Calculated properties

Pb3HgBr6 in P21/m was studied in r2SCAN+rVV10, where its volume per atom equals 32.6 A^3/atom.
Within DFT (r2SCAN), La8O8Te3Se in P4/mmm is found to have a ΔE_hull of 4 meV per atom, a cohesive energy (E_coh) of 6.50 eV per atom, a crystal density of 6.41 g/cm³ and a formation energy E_f calculated with spin–orbit coupling (SOC) of -3.320 eV per atom.
Na2NiSnF8 in Cmmm was studied in hybrid DFT (HSE06), where its calculated band gap equals 4.97 eV.
Electrons in La3BiTe3 in R-3 was studied in HSE06 + spin-orbit coupling, where its maximum PF/τ at 300 K equals 4.8 ×10¹⁰ W/(m K² s), its maximum PF/τ at 600 K equals 13 ×10¹⁰ W/(m K² s) and its maximum PF/τ at 900 K equals 22 ×10¹⁰ W/(m K² s).
DyErCu2O2Se2 in P4mm was studied in hybrid DFT (HSE06) (remark: 4f levels left out), where its calculated band gap equals 2.37 eV.
Within r2SCAN + spin-orbit coupling, K2S3 in Cmc21 is found to have an intrinsic Seebeck coefficient at 900 K of -798 μV/K.
PbTe in P63/mmc (uniaxial strain ε = -1.6% along [11-20]) was studied in GFN1-xTB (tight binding), where its strain energy E_s equals 1.056 meV per atom and its uniaxial stress (+ tensile, − compressive) equals -0.740 GPa.
Cu7Pb in Fm-3m was studied in DFT (PBEsol), where its bulk modulus B_0 equals 133 GPa.
Within r2SCAN+rVV10, the (11-2) surface of Sb2Se3 in P21/c (ending in Se over Se (out of SbSe), half a plane of Se, Sb (out of SbSe) and Sb) is found to have an outward displacement of the outermost Se atoms relative to the slab centre of -0.28 angstrom.
NaYbSe2 in P63/mmc was studied in hybrid DFT (HSE06), where its calculated band gap equals 1.52 eV. In the lab, NaYbSe2 (R-3m) shows a band gap of 1.9 eV (optical absorption).
Within r2SCAN+rVV10, C20H18O2 in P21/c is found to have a volume per atom of 9.1 A^3/atom.
Within DFT (r2SCAN), La3Pd2Al4 in C2/m is found to have an elastic constant C46 of -1.4 GPa.
Within r2SCAN with HSE06's shift, amorphous indium gallium oxide (In0.52Ga0.48O1.5) (remark: a learned potential made the glass) is found to have a n(633 nm) of 2.012.
Sr2V3O9 in Cc was studied in r2SCAN+U, where its n-type DOS effective mass equals 6.2 m0, its 300 K effective density of conduction-band states N_C equals 3.9e+20 cm^-3, its splitting between the lowest CB and the next like-spin CB equals 0.06 eV, its valence-band density-of-states effective mass equals 17 m0, its N_V (300 K) equals 1.7e+21 cm^-3 and its energy offset ΔE to the next same-spin valence band equals 0.00 eV.
Within DFT (r2SCAN), C11H9Cl2N3O5 in P-1 is found to have a r2SCAN band gap without spin-orbit coupling of 2.52 eV.
Electrons in CsLaZnTe3 in Cmcm was studied in r2SCAN + spin-orbit coupling, where its Seebeck coefficient α for a doping density of 1e+18/cm³ at 300 K equals -503 μV/K, its Seebeck coefficient α for a doping density of 1e+19/cm³ at 300 K equals -308 μV/K, its Seebeck coefficient α for a doping density of 1e+20/cm³ at 300 K equals -130 μV/K and its Seebeck coefficient α for a doping density of 1e+21/cm³ at 300 K equals -26 μV/K.
a (12-1)-oriented La3WO7 surface in P21/m (top layer O, then O and O, from the bulk band edges) was studied in r2SCAN+U, where its surface ionisation energy equals 3.99 eV.
Within hybrid DFT (HSE06), Th2NAsO in P1 is found to have a formation energy per atom of -2.44 eV per atom.
Within hybrid DFT (HSE06), K2OsBr4Cl2 in C2/m is found to have a calculated band gap of 1.52 eV.
Within DFT (r2SCAN), Li3NbO3 in Pm is found to have a total magnetic moment per atom of 0.00 μB/atom.
Within DFT (PBEsol), CaMg in Pm-3m is found to have an electron-phonon coupling strength λ of 0.258 and an electron mean free path (EMFP) at 300 K of 12.33 nm.
Holes in Cs2NaAsO4 in P21/m was studied in r2SCAN + spin-orbit coupling (remark: The holes are so heavy that they may hop rather than move in bands, which the calculation assumes), where its Seebeck coefficient α for a doping density of 1e+18/cm³ at 300 K equals 765 μV/K, its Seebeck coefficient α for a doping density of 1e+19/cm³ at 300 K equals 567 μV/K, its Seebeck coefficient α for a doping density of 1e+20/cm³ at 300 K equals 370 μV/K and its Seebeck coefficient α for a doping density of 1e+21/cm³ at 300 K equals 185 μV/K.
body-centered cubic Nb was studied in DFT (r2SCAN), where its modulus of rigidity (G) equals 24 GPa and its Young modulus equals 69 GPa. Experiment gives Nb (Im-3m) a shear modulus of 37.27 GPa (bcc) and a Young's modulus of 103 GPa (bcc, 298 K).
Within hybrid DFT (HSE06), HgZnSe2 in Cm (uniaxial strain ε = +1.5% along [11-20]) is found to have a calculated band gap of 0.71 eV.